Ca₂MnSe₃ [Cmcm] | r2SCAN | lattice parameter a: 4.081 Å | b-axis lattice constant: 13.39 Å | c-axis lattice parameter: 11.35 Å
NaYTe₄O₁₀ [P4₂/nbc] | r2SCAN+rVV10 | lattice parameter a: 8.914 Å | c-axis lattice parameter: 13.354 Å; vs experiment: a = 8.934, c = 13.485 Å (298 K, diffraction)
Ga5Al3Te3Se5 [P3m1] | r2SCAN+D3(BJ) | lattice parameter a: 3.875 Å | c-axis lattice parameter: 33.04 Å | crystallographic density Dx: 4.665 g cm⁻³ | average nearest-neighbor distance: 2.494 Å | shortest bond length from Ga to its first coordination sphere: 2.414 Å | maximum first-shell Ga–neighbour separation r_max: 2.611 Å
LiCrS₂ [C2/m], at a pressure of 3 GPa | PBEsol | lattice parameter a: 5.753 Å | b-axis lattice constant: 3.412 Å | c-axis lattice parameter: 5.882 Å | crystallographic density Dx: 3.540 g cm⁻³ | average nearest-neighbor distance: 2.397 Å | shortest bond length from Li to its first coordination sphere: 2.500 Å; vs experiment: LiCrS2 (ordered NiAs type, P-3m1) at ambient pressure: density = 3.26 g/cm³ (X-ray density, X-ray diffraction)